Computed values

[DFT (r2SCAN)] Bi2Ag2Th (space group P-3m1): magnetic moment = 0.00 Bohr magnetons per atom
[hybrid DFT (HSE06)] cesium lithium molybdate (CsLiMoO4) (space group I-4): calculated band-gap energy = 6.02 eV; vs lab value: CsLiMoO4 (F-43m): optical gap = 4.2 eV (single crystal, optical absorption edge)
[DFT (r2SCAN)] KPuO5C (space group P6_3/mmc): theoretical density = 5.58 g cm⁻³, cohesive energy of the solid = 5.69 eV/atom
[r²SCAN+rVV10] Li3NaN (space group P-3m1): atomic volume = 14.4 A^3/atom
[DFT (r2SCAN)] ordered Hf0.5Ti0.5Ru (space group R-3m): theoretical density = 11.36 g cm⁻³, signed distance to the hull of all other phases (positive above) = 27 meV/atom, cohesive energy of the solid = 6.73 eV/atom, density of states at the Fermi level = 0.21 per eV per atom
[DFT (r2SCAN)] Ir2LiSb (space group I4/mmm): magnetic moment = 0.00 Bohr magnetons per atom
[DFT (PBE)] ordered Hf0.75Zr0.25S2 (space group P-3m1), neutral vacancy on the S sublattice (site 2 of 4), 36-atom supercell: largest local magnetic moment (spin contribution) = 0.000 μB
[DFT (r2SCAN)] GdHTe (space group P-6m2): modulus of elasticity in shear = 53.9 GPa, tensile modulus = 129 GPa
[r²SCAN+rVV10] MoTaTe4 (space group Pm): magnetic moment = 0.00 Bohr magnetons per atom
[DFT (PBEsol)] LaNbO4 (space group I41/a): calculated band-gap energy = 4.14 eV; vs lab value: LaNbO4 (monoclinic fergusonite, C2/c): band gap = 4.35 eV (powder, UV-vis diffuse reflectance)
[r²SCAN+rVV10] CuTeI (space group P21/c): atomic volume = 30.0 A^3/atom
[hybrid DFT (HSE06)] AlGa2N3 (space group Cmc2_1): formation energy = -0.88 eV/atom
[DFT (PBEsol)] AlB2-type TiB2 (space group P6/mmm): near-Fermi-level density of states (DOS, window half-width ≈ 0.2 eV) = 0.124 states/eV per atom, intraband plasma frequency ω_p (isotropic average) = 3.580 eV, in-plane Drude plasma frequency = 3.699 eV, mean ρ_0 × λ over crystal directions = 23.35 10⁻¹⁶ Ω m², basal-plane resistivity scaling figure of merit (ρ_0λ) = 21.29 10⁻¹⁶ Ω m², (ρλ)_c = 28.94 10⁻¹⁶ Ω m²
[hybrid DFT (HSE06)] indium(I) bromide (InBr) (space group Fm-3m): calculated band-gap energy = 1.77 eV; vs lab value: InBr (Cmcm): band gap = 2.13 eV (single crystal, 2 K, wavelength-modulated absorption)
[r²SCAN+rVV10] Cs2ScInBr6 (space group Fm-3m): theoretical density = 4.04 g cm⁻³, signed distance to the hull of all other phases (positive above) = 38 meV/atom, cohesive energy of the solid = 3.51 eV/atom
[r²SCAN with independent particles and r²SCAN's gap, where absorption reaches 1 per μm] SrP (space group Immm), gap: own, wavelength: 589, thickness: 500 (remark: by direct transitions alone, 0.68 eV above the indirect gap): photon energy at α = 1 × 10⁴ cm⁻¹ = 1.13 eV
[DFT (r2SCAN)] ZnPd3Sb8 (space group R-3): solar absorptance of a flat surface = 37 %, quasi-static Q_LSPR (−ε_1/ε_2) at 633 nm = 0.00, reflectance (633 nm) = 61 %, T_vis (daylight, 10 nm thick film) = 13 %
[VASP (PBE+U)] GaN containing strontium as an impurity: defect energy level relative to the valence band maximum = 0.9905 eV, energy barrier for hole capture = 0.154 eV, common logarithm of the hole capture coefficient C_h = -7.11 cm³/s, photoluminescence (PL) transition energy = 1.82 eV
[DFT (r2SCAN)] V2ThO7 (space group P6_3/mmc): calculated direct band gap = 3.42 eV
[r²SCAN+rVV10] Ca3Ge3H2 (space group Cmcm): atomic volume = 18.9 A^3/atom
[PBE+D3(BJ)] niobium disulfide (NbS2) (space group P6_3/mmc), 2D sheet, 1-layer-thick film: cleavage energy = 0.60 J/m²
[DFT (r2SCAN)] Mo2Zr3Ge3B (space group P6_3/mcm): atomic volume = 16.1 A^3/atom
[PBEsol0] ordered Si0.5Ge0.5 (space group Pmma), superlattice with a 4 + 4 repeat (remark: doubtful: differences from other cells or methods may come from unequal k-meshes, smearings or other settings): calculated band-gap energy = 1.67 eV; vs lab value: Si0.5Ge0.5 (alloy, amorphous): optical gap = 1.45 eV (film, hydrogenated a-Si,Ge:H, about 50 at.% Ge, glow discharge, Tauc plot)
[PET-OMAD-S (machine-learned potential)] LuBi2O4I (space group P4/mmm): c44 = 24.42 GPa, Hill-averaged Poisson ratio = 0.235, polycrystalline longitudinal sound velocity = 3.591 km/s, polycrystalline transverse sound velocity = 2.115 km/s, Debye temperature from elastic constants = 267.0 K
[DFT (r2SCAN)] BeNi2Si2 (space group I4/mmm): formation energy = -0.23 eV/atom
[hybrid DFT (HSE06)] spinel cadmium aluminate: atomic volume = 10.5 A^3/atom
[r²SCAN+rVV10] iron selenide (FeSe) (space group Pnma): theoretical density = 6.68 g cm⁻³, signed distance to the hull of all other phases (positive above) = 89 meV/atom, cohesive energy of the solid = 4.11 eV/atom, density of states at the Fermi level = 0.11 per eV per atom; vs lab value: FeSe (P4/nmm): density = 6.7 g/cm³ (300 K), cohesive energy = 707 kJ/mol (heats of formation)
[DFT (r2SCAN)] Pd2MgH (space group P6_222): magnetic moment = 0.00 Bohr magnetons per atom
[r²SCAN+U] VFeLi2O4 (space group P1): calculated band-gap energy = 1.07 eV
[PET-OMAD-S (machine-learned potential)] IrCu (space group P-6m2): lowest Γ-point phonon frequency excluding acoustic modes (imaginary reported as negative) = 115.1 cm⁻¹
[DFT (PBE)] CuZnAs (space group F-43m): theoretical density = 6.81 g cm⁻³, cohesive energy of the solid = 2.58 eV/atom, density of states at the Fermi level = 0.26 per eV per atom
[r²SCAN+rVV10] Ga2CsSbSe2 (space group P-4m2): formation energy = -0.75 eV/atom